Calculated properties

CrP3O9 in P-6c2 | r2SCAN+U | ΔHf -2.41 eV per atom
Mn2Pd5Pt2 in P-1 | r2SCAN meta-GGA | density of states at the Fermi level 0.81 per eV per atom
Sm2Zr2O5S2 in I4/mmm | HSE06 hybrid DFT (remark: 4f levels left out) | calculated smallest direct band-gap energy Eg,dir 3.37 eV | calculated electronic band gap Eg with SOC included 3.29 eV
YPt5 in Cm | PET-OMat-S (machine-learned potential) | ΔHf -0.62 eV per atom
Zn4SnGe4As6Te in F-43m | r2SCAN meta-GGA | bulk elastic modulus 63 GPa
Sc8CTe3S3 in R-3m | r2SCAN meta-GGA | EFG Vzz (C) 0.04 ×10²¹ V/m² | EFG Vzz (Te) 9.02 ×10²¹ V/m² | EFG asymmetry (Te) 0.28 | EFG Vzz (S) -1.34 ×10²¹ V/m² | EFG asymmetry (S) 0.97 | absolute value of eQV_zz/h at the sulfur nucleus 2.25 MHz
SrZn2N2 in P-3m1, temperature: 300, grain: 1 | r2SCAN meta-GGA | c-axis phonon thermal conductivity κph at T = 300 K (Boltzmann transport equation, r²SCAN meta-GGA) 8.92 W m-1 K-1
BaLaAuO3 in Cmcm, conduction electrons | r2SCAN+SOC | thermopower at 900 K for a doping level of 1e+18 cm⁻³ -685 uV/K | thermopower at 900 K for a doping level of 1e+19 cm⁻³ -486 uV/K | thermopower at 900 K for a doping level of 1e+20 cm⁻³ -288 uV/K | thermopower at 900 K for a doping level of 1e+21 cm⁻³ -95 uV/K
Cs2LiScCl6 in Fm-3m | r2SCAN+rVV10 | me* (DOS) 13 m_e | effective DOS Nc (T = 300 K) 1.1e+21 per cm³ | splitting between the lowest and second-lowest conduction bands 0.00 eV | effective mass (holes) 2.0 m_e | hole density-of-states effective mass 7.7 m_e | effective density of states for holes at T = 300 K 5.4e+20 per cm³
EuCuP in P63/mmc | r2SCAN meta-GGA | ε2^inter(0.5 eV) 27 | ε2^inter(0.75 eV) 12 | ε2^inter(1 eV) 7.5 | ε2^inter(1.25 eV) 4.0 | ε2^inter(1.5 eV) 2.0 | ε2^inter(2 eV) 7.9
CsSiB3O7 in Pna21 | r2SCAN meta-GGA | V/N 13.5 A^3/atom [experimental value: volume 13.35 Å³/atom (293 K, diffraction)]
Ag5Al4 in Immm, +1.2% biaxial strain in the (010) plane | PET-OMAD-S (machine-learned potential) | V/N 16.3 A^3/atom
Y3Zn2In in P4/mmm | HSE06 hybrid DFT | density of states N(E) averaged over approximately EF ± 0.4 eV 0.559 states/eV per atom
Hf3Ag4 in I4/mmm | r2SCAN meta-GGA | average Bader volume of Hf 17.1 Å^3 | average Bader volume of Ag 20.1 Å^3
CdAlAsSe in R3m, Mg-on-Al substitution (Mg(Al)) | r2SCAN+rVV10 with HSE06 band edges | (-/0) CTL above the VBM 0.07 eV | (-/0) CTL below the CBM 1.93 eV
LiGdOS in P4/nmm | r2SCAN meta-GGA | V/N 16.0 A^3/atom